Simulation summary

Q: What does PBEsol give for rhombohedral LaAlO3 [R-3c] (at 4.5 GPa)?
A: The lowest zone-center optical phonon frequency (negative if imaginary) is 28.75 cm⁻¹, the directionally averaged lattice thermal conductivity κL at 300 K is 9.103 W m⁻¹ K⁻¹, the κL perpendicular to c at 300 K is 8.405 W m⁻¹ K⁻¹, the κL along the c axis at 300 K is 10.50 W m⁻¹ K⁻¹ and the average lattice thermal conductivity of the isotopically pure crystal at 300 K is 9.112 W m⁻¹ K⁻¹.
In experiments on LaAlO3 (R-3c) at ambient pressure, the thermal conductivity is 0.32 W/(cm K), or 32 W/(m K) (single crystal, substrate at superconducting YBCO bolometer operating temperature) and the thermal conductivity is 11.5 W/(m K) (295 K, dc heated bar).

Q: What does r2SCAN+rVV10 give for tetragonal calcium magnesium orthosilicate [I-4]?
A: The ρ is 3.02 g/cm^3 and the atomization energy per atom is 5.99 eV atom⁻¹.
Measurements on CaMgSiO4 (Pnma) find a density of 3.047 g/cm³ (298 K).

Q: What does PET-MAD-S 1.6+D3(BJ) (machine-learned potential) give for cubic aluminium phosphide?
A: The directionally averaged lattice thermal conductivity κL at 300 K is 121.0 W m⁻¹ K⁻¹ and the average lattice thermal conductivity of the isotopically pure crystal at 300 K is 121.0 W m⁻¹ K⁻¹.
In the lab, AlP (F-43m) shows a thermal conductivity of 92 W/(m K) (cubic).

Q: What does r2SCAN give for TcAsS [P-1]?
A: The magnetic moment per atom is 0.00 μB per atom.